r2SCAN run on ZrTaMn4 (space group R3m) finished: interband ε2 (0.5 eV) = 60, interband ε2 (0.75 eV) = 40, interband ε2 (1 eV) = 34, interband ε2 (1.25 eV) = 31, interband ε2 (1.5 eV) = 27, interband ε2 (2 eV) = 25
r2SCAN run on BaCaNi3Ge2 (space group Pmma) finished: field gradient Vzz (Ba) = -21.0 ×10²¹ V/m², field gradient's asymmetry (Ba) = 0.48, quadrupole coupling size (Ba) = 120 MHz, highest NQR line (Ba) = 62.3 MHz, field gradient Vzz (Ca) = 2.39 ×10²¹ V/m², field gradient's asymmetry (Ca) = 0.94
r2SCAN+rVV10 with HSE06 band edges run on NaSmSe2 (space group R-3m), Fe on Sm's site, in the growth that favours it most finished: formation energy with Fermi level in mid gap = 0.97 eV
r2SCAN run on Rb3IO5 (space group Cmcm) finished: electrons per atom (filled shells, Rb 4p) = 6.0, band centre from the valence band top (filled shells, Rb 4p) = -9.27 eV, electrons per atom (filled shells, I 5p) = 1.5, band centre from the valence band top (filled shells, I 5p) = -5.42 eV, electrons per atom (filled shells, O 2p) = 5.1, band centre from the valence band top (filled shells, O 2p) = -1.96 eV
r2SCAN run on Zr4GeSb (space group P4/mcc) finished: calculated band gap with spin-orbit coupling = 0.00 eV
r2SCAN run on In3Ga3Al2Sb8 (space group Cm) finished: lattice constant a = 7.713 Å, lattice constant b = 4.454 Å, lattice constant c = 29.28 Å
r2SCAN run on NaEuPS4 (space group P21/m) finished: calculated least direct gap = 0.41 eV
rVV10 run on SnPt2S2Se4 (space group C2/m) (remark: without LO-TO splitting) finished: highest zone-center phonon = 274 cm-1
r2SCAN with HSE06 band edges run on TmMoO4F (space group C2/m), O_F defect (remark: 4f levels left out) finished: transition level above valence band (0/-1) = 2.93 eV, transition level below conduction band (0/-1) = 2.29 eV
r2SCAN run on AgCrO4 (space group P21/c) finished: electron density of states mass = 4.8 m_e, effective density of conduction states at 300 K = 2.6e+20 per cm³, distance to the next conduction band of its spin = 0.22 eV, hole mass = 12 m_e, hole density of states mass = 10 m_e, effective density of valence states at 300 K = 8.1e+20 per cm³
r2SCAN with spin–orbit coupling run on Mg3[BPO4(OH)3]2·6H2O (space group P-1) finished: valence spin splitting = 0.00 meV, valence spin splitting coefficient α = 0.00 eV Å, conduction spin splitting = 0.00 meV, conduction spin splitting coefficient α = 0.00 eV Å
SevenNet-0 (machine-learned potential) run on TiAlSe3 (space group Pnma) (remark: without LO-TO splitting) finished: highest zone-center phonon = 363 cm-1
r2SCAN run on Hf2Nb3Ge4 (space group Pnma) finished: formation energy = -0.7 eV/atom
HSE06 run on Ba2Sr2HfSnS8 (space group Pm) finished: density = 4.094 g/cm³, mean distance to the nearest neighbour = 2.567 Å, lattice constant a = 7.100 Å, lattice constant b = 7.001 Å, lattice constant c = 8.600 Å, β of the conventional cell = 107.8 °
r2SCAN run on PuOF (plutonium oxyfluoride) (space group P4/nmm), (101) surface plane, top layer OF, then Pu finished: surface energy = 0.8 J/m2
r2SCAN run on TbNi2Si2 (space group I4/mmm) finished: reflectance (450 nm) = 38 %, reflectance (550 nm) = 37 %, reflectance (633 nm) = 48 %, reflectance (650 nm) = 50 %
r2SCAN+U run on FePd2F8 (space group C2/m) finished: field gradient Vzz (Fe) = -1.79 ×10²¹ V/m², field gradient's asymmetry (Fe) = 0.14
r2SCAN+rVV10 with HSE06 band edges run on Pmmn Cu3Sn(001) on P-3m1 SrZn2P2(10-11) (remark: this method failed a lab check: a barrier's change between two metals on one substrate) finished: electron barrier = 1.14 eV, hole barrier = 0.30 eV
r2SCAN run on Sr2AuZnN (space group P21/m) finished: formation energy = -0.6 eV/atom
r2SCAN run on hexagonal gallium nitride finished: field gradient Vzz (Ga) = 0.54 ×10²¹ V/m², field gradient's asymmetry (Ga) = 0.00, quadrupole coupling size (Ga) = 2.22 MHz, highest NQR line (Ga) = 1.11 MHz, field gradient Vzz (N) = 0.081 ×10²¹ V/m², field gradient's asymmetry (N) = 0.00 [experimental value: quadrupole coupling = 2.8 MHz (for Ga, for ⁶⁹Ga, by nuclear magnetic resonance, on a polycrystal)]
r2SCAN run on Ni4AlGe (space group Pmc21) finished: field gradient Vzz (Al) = 1.42 ×10²¹ V/m², field gradient's asymmetry (Al) = 0.34, quadrupole coupling size (Al) = 5.04 MHz, highest NQR line (Al) = 1.48 MHz, field gradient Vzz (Ge) = 6.64 ×10²¹ V/m², field gradient's asymmetry (Ge) = 0.10
AM05 run on BaLaNSe (space group Pca21) (remark: doubtful) finished: hole mass (harmonic mean over directions) = 1.556 m_e
HSE06 run on TlCaZrF7 (space group Cmcm) finished: calculated least direct gap = 6.78 eV, calculated band gap with spin-orbit coupling = 6.42 eV, calculated least direct gap with spin-orbit coupling = 6.48 eV
r2SCAN run on SrPdAu2 (space group R-3m) finished: mean Bader basin volume (Sr) = 18.4 Å³, mean Bader basin volume (Pd) = 19.9 Å³, mean Bader basin volume (Au) = 22.9 Å³
r2SCAN run on BaAgGaF6 (space group P312) finished: mean Bader basin volume (Ag) = 20.8 Å³, mean Bader basin volume (Ba) = 26.9 Å³, mean Bader basin volume (Ga) = 6.5 Å³, mean Bader basin volume (F) = 15.8 Å³
r2SCAN run on abrupt SiO2/Si(110) interface containing interstitial potassium, 0.8×10¹⁴ cm⁻² (remark: another sort of site lies lower; a nearly equal site gives another shift; an idealized interface; this method failed its lab check) finished: segregation energy (from the interior of Si) = -6.01 eV
r2SCAN+rVV10 run on normal spinel magnesium indium sulfide finished: magnetic moment = 0.0 μB/atom
r2SCAN+D3(BJ) run on ordered PtS1.5Te0.5 (space group C2/m) finished: formation energy = -0.4 eV/atom
r2SCAN run on KTi5S8 (space group C2/m) finished: formation energy = -1.7 eV/atom
r2SCAN run on Zn2Ga5Sn (space group Immm) finished: formation energy = 0.1 eV/atom
r2SCAN+rVV10 run on Ba4IrSI2 (space group P2/m) finished: formation energy = -1.5 eV/atom
r2SCAN+rVV10 with HSE06 band edges run on orthorhombic BeSiN2(010)/tetragonal HgCdTe2(100) [zincblende (110)] finished: valence offset (film less substrate) = -1.97 eV, conduction offset (film less substrate) = 4.10 eV